Calculated properties

Zr4Pd2O in Fd-3m | r2SCAN meta-GGA (remark: has imaginary modes; without LO-TO splitting) | highest zone-center phonon frequency 372 cm-1
rhombohedral Li-Ca-Ru-Ga compound LiCaRuGa₃ in R3m, (0001)-plane biaxial strain: +0.75% | HSE06 hybrid DFT (remark: without LO-TO splitting) | highest zone-center phonon frequency 365 cm-1
tetragonal iron aluminum germanide (Fe₂AlGe) in P4/mmm | r2SCAN meta-GGA (remark: has imaginary modes; without LO-TO splitting) | highest zone-center phonon frequency 347 cm-1
farringtonite Mg₃(PO₄)₂ in P2₁/c | r2SCAN meta-GGA (remark: without LO-TO splitting) | highest zone-center phonon frequency 1146 cm-1
hexagonal Ru-Ni compound Ru₅Ni in P6̄m2, ε = +3.6% along [11̄00], all other strain components zero | r2SCAN meta-GGA (remark: without LO-TO splitting) | highest zone-center phonon frequency 254 cm-1
tetragonal hafnium tin lead arsenide (Hf₄SnPbAs₆) in I4̄2m | SevenNet-l3i5 (machine-learned potential) (remark: without LO-TO splitting) | highest zone-center phonon frequency 218 cm-1
Gd3BiO3 in C2/m | r2SCAN meta-GGA (remark: without LO-TO splitting) | highest zone-center phonon frequency 511 cm-1
cubic Mg-Zr-Ru compound MgZrRu₄ in F4̄3m, (001)-plane biaxial strain: +2% | PET-OMAD-S (machine-learned potential) (remark: without LO-TO splitting) | highest zone-center phonon frequency 298 cm-1
trigonal Cd₂O(OH)₂ in P3̄m1 | r2SCAN+D4 (remark: without LO-TO splitting) | highest zone-center phonon frequency 3802 cm-1
trigonal GaBP₂ in P3m1 | DFT (PBEsol) (remark: without LO-TO splitting) | highest zone-center phonon frequency 726 cm-1
trigonal Ru-Cu-Al compound Ru₂CuAl₉ in P3̄m1 | DFT (PBEsol) (remark: without LO-TO splitting) | highest zone-center phonon frequency 418 cm-1
CsCl-type CaO | r2SCAN meta-GGA (remark: without LO-TO splitting) | highest zone-center phonon frequency 153 cm-1; vs lab value: CaO (Fm-3m): highest zone-centre phonon = 295 cm⁻¹ (infrared dielectric response)
SeO2 in P42/mbc, +2.25% shear strain between [110] and [001] | HSE06+D3(BJ) (remark: without LO-TO splitting) | highest zone-center phonon frequency 972 cm-1
orthorhombic Ag₂GeSeS₂ in Cmc2₁ | r2SCAN meta-GGA (remark: without LO-TO splitting) | highest zone-center phonon frequency 405 cm-1
monoclinic Sn₄S₅Se₃ in Pm | r2SCAN+D3(BJ) (remark: without LO-TO splitting) | highest zone-center phonon frequency 338 cm-1
rhombohedral manganese bromide (MnBr₂) in R3̄m | r2SCAN+U+rVV10 (remark: without LO-TO splitting) | highest zone-center phonon frequency 215 cm-1